Crystal, Space group, Case, Method, Remark, Result, experimental value
Fe2AsO6, "Pmn21, No. 31", -, r2SCAN+U, -, maximum local magnetic moment 3.77 Bohr magnetons; magnetization 0.00 T; magnitude of the spin polarization at the Fermi level 0.0 %; min(E_non-FM) − EFM -9.9 meV per magnetic atom, -
ZrCl4, P2/c, -2.4% biaxial strain in the (001) plane, PBE+D3(BJ), -, static dielectric constant 6, -
K2Cd7, "P-3m1, No. 164", -, DFT (r2SCAN), -, ρ 5.82 g/cm³; decomposition energy (negative if stable) 45 meV/atom; atomization energy per atom 1.09 eV/atom; DOS at the Fermi level 0.39 per eV per atom, -
TiSiC2, "P-4m2, No. 115", -, PET-MAD-S 1.6 (machine-learned potential), without LO-TO splitting, top zone-centre optical mode 749 cm⁻¹, -
CsMgCl3, "R-3m, No. 166", -, SevenNet-0 (machine-learned potential), -, E_f -2.0 eV/atom, -
ordered HfSn0.5Ge0.5O4, "Immm, No. 71", under uniaxial strain of +1.2% in the [100] direction, DFT (PBEsol), -, strain energy 1.754 meV/atom; axial stress under uniaxial loading (tensile positive) 4.169 GPa, -
Nb3Co4Sb4, "P-43m, No. 215", -, DFT (PBE), -, net spin moment 0.1 μB per atom, -
CuGaAl, "P4mm, No. 99", -, r2SCAN with the coupling to phonons, -, electronic heat capacity coefficient γel (r2SCAN functional) 1.93 mJ/(mol K²), -
wurtzite BeO, "P63mc, No. 186", "+1% (0001) biaxial strain, out-of-plane dimension fixed", GW (G0W0 from PBEsol), -, calculated Eg^dir 10.10 eV, "unstrained BeO (P63mc): band gap 10.5 eV (300 K, average over anisotropy)"
Ti2InB, P63/mmc, -, DFT (PBEsol), -, "ρel-ph (T = 300 K, lowest-resistivity direction) 16.10 μΩ·cm; ratio of the resistivity along the least conductive direction to that along the most conductive 4.80; phonon contribution to the electrical resistivity at 77 K (Ziman formula) 3.11 μΩ·cm; phonon-limited TCR at 300 K 0.39 % per K; Drude transport lifetime τtr at T = 300 K 12.5 fs; unscreened plasma energy ħω_p calculated with the PBEsol functional 4.23 eV", -
β-Li2TiO3, -, -, r2SCAN+U, -, E_f -2.9 eV/atom, "formation enthalpy -1671 kJ/mol (298.15 K, National Bureau of Standards selected value)"
Mn2NbN3, Cmc21, -, DFT (r2SCAN), -, max. AM spin splitting 0.17 eV; average altermagnetic (AM) splitting of opposite-spin bands 0.028 eV; E(lowest non-altermagnetic order) − E(lowest altermagnetic order) 12.0 meV per magnetic atom, -